Computed values

crystal & space group & case & functional & remark & result & measured \\
\hline
Rh-Ni-Ag-Al compound Rh2NiAgAl4 & Amm2 & external pressure of 10 GPa & r²SCAN+SOC & - & electronic density of states near the Fermi level (within about 0.2 eV) 0.380 states/eV per atom & - \\
Rb2KWF6 (rubidium potassium tungsten fluoride) & Fm-3m & - & DFT-HSE06 & - & maximum magnitude of the atomic-sphere moment μ(W) 1.48 μ_B & - \\
AgMnF6 (silver manganese fluoride) & P-1 & - & r²SCAN + SOC & - & spin part of the magnetisation 0.23 T & - \\
NaBeInCl4 (sodium beryllium indium chloride) & P2_1/m & - & r²SCAN+rVV10 & - & hole effective mass perpendicular to the ab plane 0.80 m_0; effective mass of holes in the b direction 0.99 m_0; hole effective mass along a 2.5 m_0 & - \\
Pd2Si & P63/mmc & - & DFT-r2SCAN & - & formation energy -0.5 eV per atom & Pd2Si (P-62m): formation enthalpy = -240.2 kJ/mol \\
Hf-V-Ga compound HfV2Ga4 & I4/mmm & - & DFT-r2SCAN & - & √⟨u²⟩ per Cartesian component for Hf at 298 K 0.070 Å; √⟨u²⟩ per Cartesian component for V at 298 K 0.063 Å; √⟨u²⟩ per Cartesian component for Ga at 298 K 0.074 Å & - \\
GeS2 & I-42d & - & PBEsol on HSE06 bands + SOC & - & directionally averaged electron mobility at room temperature 16.25 cm² V⁻¹ s⁻¹; 300 K electron mobility parallel to the basal plane 13.54 cm² V⁻¹ s⁻¹; electron mobility parallel to c at room temperature 21.66 cm² V⁻¹ s⁻¹; electron mobility along the stress direction at room temperature 13.54 cm² V⁻¹ s⁻¹; average μe perpendicular to the stress direction at room temperature 17.60 cm² V⁻¹ s⁻¹; direction-averaged hole drift mobility at room temperature 31.35 cm² V⁻¹ s⁻¹ & - \\
Ca2In3Ga & P3m1 & - & DFT-r2SCAN & - & number of electrons in occupied 5s states per In atom 1.1; indium 5s band centre (filled states only, Fermi level at zero) -6.29 eV; number of electrons in occupied 5p states per In atom 2.5; indium 5p band centre (filled states only, Fermi level at zero) -2.79 eV; number of electrons in occupied 4s states per Ga atom 1.2; gallium 4s band centre (filled states only, Fermi level at zero) -6.74 eV & - \\
cubic KTaO3 & - & shear strain of +5.4% between the [001] and [110] directions & DFT-r2SCAN & doubtful: two programs disagree under PBEsol & lowest optical-branch frequency at the BZ center (negative for an imaginary mode) -74.08 cm^-1 & - \\
LaTaO4 & Cmc21 & interstitial La, in the growth that favours it most & r²SCAN with HSE06 band edges & further charges may be stable; The perfect crystal gains by a distortion that a defect or a carrier set off in another calculation, so it is probably unstable at 0 K, and these numbers are for the undistorted form & formation energy (charge +3, Fermi level at VBM) -8.06 eV & - \\
Cs3Ho2YS6 (cesium holmium yttrium sulfide) & C2/m & - & r²SCAN+rVV10 & 4f levels left out & E_hull 3 meV per atom; calculated density 4.93 g/cm3 & - \\
Hf-Nb-Mo compound HfNbMo & Imma & - & DFT-PBEsol & without LO-TO splitting & maximum zone-center phonon frequency (no LO-TO splitting) 329 cm^-1 & - \\
ZnAlAsS & Pmm2 & - & DFT-r2SCAN & - & calculated density 3.90 g/cm3; E_coh 3.48 eV per atom & - \\
K2Pd2US4 (potassium palladium uranium sulfide) & C2/m & - & DFT-r2SCAN & - & NN Pd–S separation 2.38 Å; NN U–S separation 2.65 Å; NN K–S separation 3.25 Å & - \\
Cr2O5 (chromium oxide) & Pmmn & - & r²SCAN + SOC & - & orbital moment μL of Cr for spins parallel to the a axis -0.010 μ_B; Cr orbital magnetic moment (spin quantization axis along b) -0.009 μ_B & - \\
Ti-Ta-Cu compound Ti2TaCu6 & P6/mmm & - & LAK & - & electronic density of states near the Fermi level (within about 0.2 eV) 0.442 states/eV per atom & - \\
BaV2As2 (barium vanadium arsenide) & I4/mmm & - & DFT-r2SCAN & - & real relative permittivity (n² − k²) at 633 nm 4.5; imaginary permittivity ε″ at 633 nm 6.6 & - \\
BaPd2P4 (barium palladium phosphide) & I4/mmm & (110) facet, top layer a half-occupied layer of Ba, then 2 P & DFT-r2SCAN & - & γ_surf 0.6 J/m^2 & - \\
GaN (gallium nitride) & - & vacancy-C pair (VGa–CN) & DFT-HSE06 & C_N–v_Ga can rearrange into a lower defect; shallow levels aren't counted & lowest stable charge state -3 e & - \\
Sc-Mg-Ni compound Sc5MgNi6 & Immm & - & DFT-r2SCAN & - & real relative permittivity (n² − k²) at 633 nm -2.4; imaginary permittivity ε″ at 633 nm 7.4 & - \\
K3NpO4(O2)2 & P2_1/c & Np-237 Moessbauer spectrometry & DFT-r2SCAN & - & Np Mössbauer shift δ (w.r.t. NpAl2) -73 mm/s & - \\
CuCdGe2As4 & I-4 & -2.4% isotropic strain within the (001) plane & MS1 & doubtful: the average over energy may be far from the value at the Fermi level itself, and can even change the other way & electronic density of states near the Fermi level (within about 0.2 eV) 0.415 states/eV per atom & - \\
Ti3NbC4 (titanium niobium carbide) & R-3m & - & DFT-PBEsol & - & electronic density of states near the Fermi level (within about 0.2 eV) 0.251 states/eV per atom; isotropic shear modulus μ (Hill approximation) 203.6 GPa; isotropic Young's modulus in the Voigt–Reuss–Hill (VRH) scheme 491.5 GPa; elastic modulus C11 551.6 GPa; elastic modulus C12 135.9 GPa; elastic modulus C13 156.5 GPa & Ti0.75Nb0.25C (alloy, Fm-3m): Young's modulus = 497 GPa (nanoindentation) \\
GaBP2 & P3m1 & +1.6% isotropic strain within the (10-10) plane & PET-OMAD-S (machine-learned potential) & - & mean atomic volume 16 Å³/atom & - \\